1. tetragonal NaFeS2 (I-42d, no. 122): DFT-r2SCAN ΔH_f -0.91 eV atom⁻¹
2. B2 AuMg (Pm-3m), +1.5% biaxial strain in the (001) plane: MACE-MPA-0 (machine-learned potential) minimum optical phonon frequency ω_min at the Γ point (imaginary modes negative) 177.2 cm-1
3. orthorhombic Ti5Ir6In (Cmmm, no. 65): DFT-r2SCAN average interband ε₂ between 800 and 2500 nm 25
4. orthorhombic Mg2Cu2Zn (Immm, no. 71): DFT-r2SCAN mean Mg Bader volume 6.7 Å³, mean Cu Bader volume 23.0 Å³, mean Zn Bader volume 20.2 Å³
5. Al3B4N7 (R3m), +1% uniaxial strain along [11-20], other dimensions held: DFT-r2SCAN (remark: doubtful) conduction-band effective mass 0.42 mₑ
6. La5In2 (Ibam): DFT-r2SCAN 5d-projected local density of states at the Fermi level per eV per lanthanum atom 1.01, 4f-projected local density of states at the Fermi level per eV per lanthanum atom 0.095, 5s-projected local density of states at the Fermi level per eV per indium atom 0.024, 5p-projected local density of states at the Fermi level per eV per indium atom 0.29
7. hexagonal Na2Ba (P63/mmc, no. 194): DFT-r2SCAN electronic density of states near the Fermi level (within about 0.4 eV) 0.771 states/eV per atom
8. rhombohedral CoI3 (R-3, no. 148), at 1.5 GPa: r2SCAN+rVV10 volume per atom 29.1 Å3/atom
9. LiPu2Br6 (P-31m): DFT-HSE06 calculated minimum direct band gap 0.29 eV
10. Ni2Pt6Ge (C2/m): r2SCAN + spin-orbit coupling spin contribution to the magnetization 0.24 T
11. KPbNpCl6 (P-31c): r2SCAN+rVV10 distance to the convex hull 83 meV atom⁻¹, energy of cohesion 3.93 eV atom⁻¹, volumetric mass density 3.92 g/cm³, formation energy with SOC -1.995 eV atom⁻¹
12. Sb35Se35Te30 glass: r2SCAN+rVV10 (remark: a learned potential made the glass; this method failed its lab check; its conductivities tend to be low) κ_AF(600 K) 0.164 W/m-K
13. Cs2CaMgAs2 (P-4m2): DFT-HSE06 calculated E_gap 1.96 eV
14. monoclinic Li5TaO5 (C2/m, no. 12), Vac_{O} defect, site 4i at 0.16 0 0.82: DFT-HSE06 trap level E_t − E_v (2+/+) 3.83 eV, trap depth E_c − E_t (2+/+) 1.54 eV, trap level E_t − E_v (+/0) 4.48 eV, trap depth E_c − E_t (+/0) 0.89 eV, trap level E_t − E_v (0/-) 5.01 eV, trap depth E_c − E_t (0/-) 0.36 eV
15. Mg6Sb2PN (Fm-3m): DFT-r2SCAN (remark: has imaginary modes; without LO-TO splitting) highest optical phonon frequency at Γ 514 cm-1
16. hexagonal GeI2 (P63mc, no. 186): DFT-r2SCAN E_g (r2SCAN, no SOC) 2.22 eV; vs lab value: GeI2 (P-3m1): band gap 2.59 eV (optical measurement)
17. tetragonal PtLiZn (I4mm, no. 107): DFT-r2SCAN (ρλ)_ab 12.51 10⁻¹⁶ Ω m², ρ_0 × λ (∥ c) 9.715 10⁻¹⁶ Ω m²
18. Hf2FeGe (P21/m): DFT-r2SCAN ΔH_f -0.43 eV atom⁻¹
19. monoclinic In2Te2Se (Cc, no. 9), Se_{i} defect: r2SCAN+rVV10 with HSE06 band edges trap level E_t − E_v (2+/+) 0.23 eV, trap depth E_c − E_t (2+/+) 1.45 eV
20. orthorhombic Au5Al4 (Immm, no. 71): DFT-r2SCAN lowest E_f (antisite pair) 0.25 eV
21. cubic perovskite SrNiO3: r2SCAN+U (remark: metallic, and in good metals electrons carry most of the heat) Pugh's ratio B/G 2.01, v_l 6.34 km/s, transverse elastic wave velocity v_t 3.46 km/s, Debye-averaged speed of sound 3.86 km/s, θ_Debye 513 K, amorphous limit of the lattice thermal conductivity 1.5 W/m-K
22. K2Th2PuTe6 (C2/m): r2SCAN+rVV10 Pu 5f orbital occupancy per atom 5.7, mean energy of the filled plutonium 5f states measured from the Fermi level -0.59 eV, Te 5s orbital occupancy per atom 1.7, mean energy of the filled tellurium 5s states measured from the Fermi level -11.59 eV, Te 5p orbital occupancy per atom 4.6, mean energy of the filled tellurium 5p states measured from the Fermi level -3.20 eV
23. orthorhombic ZnSeO4 (Cmcm, no. 63), at 300 K: DFT-r2SCAN third-order force as a percentage of the second-order force for classical thermal displacements 15, four-phonon percentage of the total scattering rate of heat-carrying phonons 11, wave-like tunneling share of κ_L in percent 9
24. Al5N3PAs (Imm2): DFT-r2SCAN ΔH_f -0.98 eV atom⁻¹
25. YC (Cmcm): r2SCAN+rVV10 ΔH_f -0.38 eV atom⁻¹
26. orthorhombic YIrIn4 (Cmcm, no. 63): DFT-r2SCAN N(E_F) with SOC 0.34 per eV per atom
27. monoclinic Ba8Au2Ge (Cm, no. 8): DFT-r2SCAN distance to the convex hull 91 meV atom⁻¹, energy of cohesion 2.86 eV atom⁻¹, volumetric mass density 4.90 g/cm³, formation energy with SOC -0.400 eV atom⁻¹
28. Y3Co7Al2 (R-3m): DFT-r2SCAN electric field gradient (EFG) V_zz at aluminum nuclei -2.37 ×10²¹ V/m², EFG asymmetry parameter η at the Al site 0.00, unsigned quadrupole coupling constant (QCC) of Al 8.40 MHz, highest NQR transition frequency for Al 2.52 MHz
29. tetragonal CaMgMn2Ge2 (P4mm, no. 99): DFT-r2SCAN shear modulus 39 GPa, Young modulus 95 GPa
30. Ge12Sb19Te69 glass: r2SCAN with HSE06's shift (remark: a learned potential made the glass; this method failed a lab check: Tauc gap, between like materials) calculated E_Tauc 0.590 eV
31. Ba3(PO4)2 (R-3m), electrons: HSE06 + spin-orbit coupling Seebeck coefficient α for a doping density of 1e+18/cm³ at 300 K -619 μV K⁻¹, Seebeck coefficient α for a doping density of 1e+19/cm³ at 300 K -421 μV K⁻¹, Seebeck coefficient α for a doping density of 1e+20/cm³ at 300 K -225 μV K⁻¹, Seebeck coefficient α for a doping density of 1e+21/cm³ at 300 K -70 μV K⁻¹
32. orthorhombic KTlGeCl5Br (Imm2, no. 44), on the lattice of RbTlGeCl5Br: rev-vdW-DF2 calculated E_gap 1.08 eV